Calculated properties

ordered TiIrCuGa0.5Al0.5 (P-4m2, No. 115), Mössbauer hyperfine parameters of 193Ir | DFT (r2SCAN) | isomer shift at Ir nuclei with respect to a metallic Ir absorber: 1.27 mm/s
NO2SrTa (Ama2, No. 40) | DFT (r2SCAN) | calculated Eg: 1.47 eV; vs lab value: NO2SrTa (perovskite, I4/mcm): optical gap 2.1 eV (powder, from absorption onset wavelength, diffuse reflectance)
CHf4N3 (Pm-3m, No. 221) | DFT (r2SCAN) | average partial charge on hafnium by Bader partitioning: 2.05 e | average partial charge on carbon by Bader partitioning: -2.23 e | average partial charge on nitrogen by Bader partitioning: -1.99 e
zinc-blende GaN (F-43m), +1.6% uniaxial strain along [110] | hybrid DFT (HSE06) | electron effective mass m*: 0.19 m₀; vs lab value: unstrained GaN (zincblende, F-43m): electron mass 0.15 m_e
BaSiH6 (R-3m) | DFT (r2SCAN) | ΔEf: -0.31 eV/atom
Al3Ga2La (C2/m, No. 12) | DFT (r2SCAN) | lightness in the CIE L*a*b* color space: 85 | CIELAB a*: 1 | CIELAB yellow-blue coordinate b*: 0.00 | C* value in CIELAB color space: 1
Sr2Bi2O5 (P21/m) | hybrid DFT (HSE06) | aa component of the lattice thermal conductivity tensor at 300 K (phonon Boltzmann equation, DFT-HSE06): 1.48 W m-1 K-1 | κ_lat along the b axis at 300 K from the phonon Boltzmann equation in HSE06: 3.00 W m-1 K-1 | lattice thermal cond. κ_latt ∥ c (T = 300 K, HSE06, Boltzmann eq.): 2.99 W m-1 K-1 | cutoff MFP giving half of the total lattice thermal conductivity at 300 K by the BTE with the HSE06 hybrid functional: 34.5 nm | average lattice thermal conductivity without isotope scattering at 300 K from the Boltzmann transport equation using HSE06: 2.46 W m-1 K-1 | fractional four-phonon scattering rate Γ4/Γ_tot of heat-carrying phonons at 300 K from the HSE06 Boltzmann transport equation (BTE): 7.4 %
Ti5VPt2 (P-4m2) | DFT (r2SCAN) | K0: 163 GPa
B11 AgTi (P4/nmm, No. 129) | DFT (r2SCAN) | ΔEf: -0.06 eV/atom; vs lab value: formation enthalpy -3.199 kJ/mol (powder, direct synthesis calorimetry)
La5SiTe4 (I4/m) | r2SCAN+rVV10 | plasma frequency: 3.80 eV | Fermi-surface rms average of vF: 5.95 ×10⁵ m/s | bulk resistivity × electron mean free path: 20.8 ×10⁻¹⁶ Ω m² | lowest Drude plasma frequency: 3.65 eV | largest principal plasma frequency: 4.09 eV | ρλ product along the best axis: 18.6 ×10⁻¹⁶ Ω m²
Br6In5Na (C2/m, No. 12) | r2SCAN+rVV10 | me* at 4° from [10−1]: 0.25 m₀ | electron m* (∥ b): 0.59 m₀ | me* at 2° from [101]: 1.2 m₀
Cr2MgO5 (Cmcm, No. 63) | hybrid DFT (HSE06) | atomic volume: 12.4 Å^3/atom
demicheleite-(Br) (BiSBr) (Pnma) | r2SCAN+rVV10 (remark: without LO-TO splitting) | highest optical phonon frequency at Γ: 297 cm^-1; vs lab value: highest zone-centre phonon 286.7 cm⁻¹ (Raman spectroscopy)
CoO6Pt2 (P-31m, No. 162), (10-10) slab, film thickness 13.2 Å | DFT (r2SCAN) | calculated Eg: 0.00 eV
CdHgZn2Se4 (I-4) | DFT (PBEsol) | K0: 58 GPa
Na2S5 (Pnma, No. 62) | DFT (r2SCAN) | specific heat at constant volume at 298 K: 0.766 J/g·K